Task: estimate the HSE06 + spin-orbit coupling result for the Si0.625Ge0.375/Si heterojunction on a (001) Si0.75Ge0.25 substrate.
Answer: conduction band offset of Si with respect to Si0.625Ge0.375 -0.284 eV, valence band offset of Si0.625Ge0.375 with respect to Si 0.269 eV, computed bandgap of Si0.625Ge0.375 0.976 eV and computed bandgap of Si 0.961 eV

Q: What does DFT-PBEsol give for TaNbPd (No. 129) (remark: without LO-TO splitting)?
A: The top zone-centre optical mode is 252 cm⁻¹.

Q: What does DFT-PBEsol give for SrAuP (No. 119)?
A: The c33 is 155.5 GPa, the c44 is 30.13 GPa, the Poisson's ratio ν_H in the Hill approximation is 0.299, the longitudinal sound speed in the polycrystalline material is 3.960 km/s, the transverse acoustic velocity v_T in polycrystalline form is 2.121 km/s and the Θ_D (elastic) is 249.4 K.

Task: estimate the DFT-r2SCAN result for TaPd5As (No. 123).
Answer: electric field gradient V_zz at Ta 6.39 ×10²¹ V/m², Ta quadrupolar asymmetry parameter η_Q 0.00, absolute value of the nuclear quadrupole coupling constant of tantalum 490 MHz, position of the highest-frequency peak in the tantalum NQR spectrum 105 MHz, electric field gradient V_zz at As 9.09 ×10²¹ V/m² and As quadrupolar asymmetry parameter η_Q 0.00

Task: estimate the MACE-MPA-0 (machine-learned potential) result for WNi3 (No. 221).
Answer: longitudinal sound speed in the polycrystalline material 4.884 km/s, transverse acoustic velocity v_T in polycrystalline form 2.258 km/s and Θ_D (elastic) 330.8 K

Q: What does DFT-HSE06 give for K3UF7 (I41/a)?
A: The largest absolute integrated magnetization in any U atomic sphere is 1.65 μB.

Task: estimate the r2SCAN+D4 result for Li4Cu2Te2Se (P-3m1).
Answer: net magnetization 0.00 μB/atom

Task: estimate the SCAN+rVV10 result for HgCd2STe2 (No. 8) (remark: doubtful: the gap is so narrow that the bands may be inverted).
Answer: hole effective mass (harmonic mean over directions) 0.083 mₑ

Q: What does DFT-r2SCAN give for CsCr5Se8 (No. 12)?
A: The T_C is 163 K, the T_MF is 309 K, the Curie–Weiss temperature is 280 K and the bandwidth of spin-wave excitations is 86 meV.

Task: estimate the r2SCAN+rVV10 result for SrCa5Te6 (No. 12).
Answer: incompressibility 41 GPa

Task: estimate the DFT-HSE06 result for Rb2Hf3O6(O2) (No. 11).
Answer: computed direct band gap 4.85 eV and density ρ 6.83 g/cm^3

Task: estimate the SCAN result for Fe2Al2Si (P-3m1).
Answer: density of states N(E) averaged over approximately E_F ± 0.2 eV 0.779 states/eV per atom

Task: estimate the DFT-r2SCAN result for BaCaGa (No. 129).
Answer: density of states at the Fermi level 1.05 per eV per atom

Q: What does DFT-r2SCAN give for La6HfO12 (No. 148)?
A: The La 5d contribution to N(E_F) in states per eV per La atom is 0.038, the La 4f contribution to N(E_F) in states per eV per La atom is 0.057, the Hf 5d contribution to N(E_F) in states per eV per Hf atom is 0.010 and the O 2p contribution to N(E_F) in states per eV per O atom is 0.67.

Task: estimate the DFT-r2SCAN result for a neutral native P interstitial (P_i) in CsNbP2O8 (No. 12) (36-atom host supercell).
Answer: computed largest energy gap near the Fermi level 2.384 eV and computed energy gap between occupied and unoccupied states 0.341 eV

Q: What does DFT-r2SCAN give for Mg2Au3Zn2 (No. 65)?
A: The Bader volume averaged over Mg sites is 5.6 Å3, the Bader volume averaged over Au sites is 26.4 Å3 and the Bader volume averaged over Zn sites is 14.9 Å3.

Q: What does r2SCAN+rVV10 give for amorphous Ge11Te71Se18 (remark: a learned potential made the glass; its conductivities tend to be high)?
A: The Cahill-Watson-Pohl minimum thermal conductivity at T = 300 K is 0.23 W/mK, the high-temperature minimum thermal conductivity (Cahill model) is 0.24 W/mK, the longitudinal sound velocity v_l is 2.16 km/s and the transverse sound velocity v_t is 1.18 km/s.

Q: What does DFT-r2SCAN give for La2PtCuAu (No. 11)?
A: The perceptual lightness L* is 75, the CIELAB a* is 3, the yellowness (b*) is 4 and the C* value in CIELAB color space is 4.

Task: estimate the Boltzmann equation in r2SCAN result for Mg2GaSbN4 (No. 31) (temperature: 300).
Answer: isotropic average of the lattice thermal conductivity at 300 K at the r2SCAN level 61.5 W/mK, lowest directional κ_L at 300 K (r2SCAN, phonon BTE) 46.09 W/mK, anisotropy factor κ_lat(max)/κ_lat(min) at T = 300 K from the BTE with the r2SCAN meta-GGA 1.64, mean fractional phonon linewidth at T = 300 K from r²SCAN Boltzmann transport calculations 0.43 % and ratio of coherence conductivity κ_c to total lattice thermal conductivity κ_L at 300 K (BTE with the r2SCAN functional) 0.34 %

Task: estimate the DFT (LDA) result for ordered ZrS1.5Te0.5 (No. 156) (remark: without LO-TO splitting).
Answer: top zone-centre optical mode 337 cm⁻¹

Task: estimate the r2SCAN+rVV10 with HSE06 band edges result for I41/amd HfSiO4(100) on I-42d CuInSe2(101).
Answer: valence band offset of HfSiO4 with respect to CuInSe2 -3.62 eV and conduction band offset of HfSiO4 with respect to CuInSe2 2.93 eV

Task: estimate the r2SCAN+rVV10 result for Tl3ZrSb3S8 (R-3m).
Answer: E_above_hull 27 meV atom⁻¹, E_coh 3.74 eV/atom, density ρ 5.58 g/cm^3 and formation energy E_f calculated with spin–orbit coupling (SOC) -0.631 eV/atom

Task: estimate the r2SCAN+rVV10 result for CsLiNpCl6 (No. 163).
Answer: on-site magnetic moment m_Np 2.86 μB

Q: What does HSE06 + spin-orbit coupling give for Cu2MgSiTeSe3 (Cm)?
A: The Seebeck coefficient S of the undoped material in its most conductive direction at 900 K is -338 μV/K, the zero-doping Seebeck coefficient at 900 K in the second most conductive principal direction is -660 μV/K and the thermopower S at 900 K (undoped, direction of third-highest electrical conductivity) is -787 μV/K.

Task: estimate the DFT-r2SCAN result for Hf3MoZn2 (No. 65).
Answer: density ρ 11.69 g/cm^3, energy above the convex hull of competing phases 5 meV atom⁻¹, E_coh 4.83 eV/atom and DOS at the Fermi level 0.76 per eV per atom

Q: What does r2SCAN shifted to the HSE06 gap give for K2Mg2Si2O7 (No. 162)?
A: The long-wavelength index of refraction is 1.65, the optical dielectric constant is 2.73, the n at 589 nm is 1.66, the static electronic birefringence is 0.002, the optical anisotropy Δn (589 nm) is 0.002 and the reciprocal dispersive power is 77.

Task: estimate the r2SCAN+rVV10 result for C24H24MnN6O4 (P-1).
Answer: cell volume per atom 8.8 Å^3/atom

Q: What does r2SCAN+D4 give for C6H2B2Cl2O4 (No. 2) (external pressure of 2 GPa)?
A: The cell volume per atom is 11.4 Å^3/atom.
As measured, C6H2B2Cl2O4 (P-1) at ambient pressure has a volume of 13.04 Å³/atom (100 K, diffraction).

Task: estimate the WC result for L12 FePd3 (Pm-3m) (+1.5% biaxial strain in the (110) plane).
Answer: net magnetization 1.07 μB/atom
Experiment gives unstrained FePd3 (Cu3Au type, Pm-3m) a saturation moment per atom of 1 μB (approximate value).

Task: estimate the r2SCAN+SOC result for TiRh2Al (No. 139).
Answer: cell volume per atom 14.0 Å^3/atom

Q: What does r2SCAN with HSE06 band edges give for Al at the Ti position (AlTi) in Ba2TiSnO6 (No. 225) (in the growth environment that most promotes this defect)?
A: The formation energy E_f of the defect with charge -1 for a Fermi level at the top of the valence band is 2.44 eV.

Q: What does HISS give for Cu2MnZrSe4 (Fmm2)?
A: The maximum spin magnetic moment on a single atom is 4.591 μB.